{"formula": "K3Ta2AsSe11", "sg": "No. 9", "xc": "r2SCAN+rVV10", "volume [Å³ per atom]": 27.6, "expt.": "volume = 27.78 Å³/atom (diffraction)"}
{"formula": "La2CuPtO6", "sg": "No. 11", "xc": "r2SCAN", "hole mass (along b) [m_e]": 1.2, "hole mass (along a) [m_e]": 1.4}